r2SCAN predicts that the gadolinium scandium oxide GdSc₃O₆ (P2₁/c) has an average volume per atom of 12.3 Å³/atom. PBEsol gives intermetallic WCoPt₂ (I4/mmm) ((001)-layered antiferromagnetic order) an average volume per atom of 13.8 Å³/atom. r²SCAN+rVV10 predicts that the lanthanum mercury oxide La₃HgO (Imma) has an average volume per atom of 25.5 Å³/atom. r2SCAN predicts that the vanadium cobalt silicide VCoSi (Pnma) has an average volume per atom of 11.9 Å³/atom. Measurements on it find a volume of 12.23 Å³/atom (293 K, diffraction). r²SCAN+rVV10 gives Pa1 Po2 (Immm) an average volume per atom of 33.4 Å³/atom. HSE06+D3(BJ) gives ordered PtSe₁.₂Te₀.₈ (P3m1) (pressure: 1 GPa) an average volume per atom of 20.3 Å³/atom. r2SCAN predicts that the platinum titanium oxide PtTi₄O₁₀ (I4₁/a) has an average volume per atom of 11.6 Å³/atom. r2SCAN predicts that Mg3Au8 (C2/m) has an average volume per atom of 17.3 Å³/atom. PBEsol predicts that CaMgO4 (P21/c) has an average volume per atom of 11.0 Å³/atom. r²SCAN+rVV10 gives VNi6Cd (P4/mmm) an average volume per atom of 11.5 Å³/atom. HSE06 gives BeCuAgGeS4 (I-4) an average volume per atom of 18.6 Å³/atom. r2SCAN predicts that intermetallic BaZnSn (P6₃/mmc) has an average volume per atom of 31.7 Å³/atom. Measurements on it find a volume of 31.37 Å³/atom (diffraction). r2SCAN gives the chromium cobalt phosphide Cr₂CoP₃ (Pm) an average volume per atom of 12.4 Å³/atom. HSE06 gives the rubidium iron iridium arsenide RbFeIrAs₂ (I-4m2) (remark: doubtful) an average volume per atom of 22.4 Å³/atom. r²SCAN+rVV10 gives Ag1 Hf1 Rb1 Se2 Te1 (P2₁/m) an average volume per atom of 28.0 Å³/atom. SCAN gives intermetallic TaTiMoRh (P4mm) an average volume per atom of 15.5 Å³/atom.